{"formula": "VCdBiO5 (Pna21, Z = 8, diffraction)", "source": "experimental", "unit cell volume": "919.4 Å³, or 14.37 Å³ per atom"}
{"formula": "Ga2HgS4 (I-4, Z = 2)", "source": "experimental", "unit cell volume": "310.9 Å³, or 22.21 Å³ per atom"}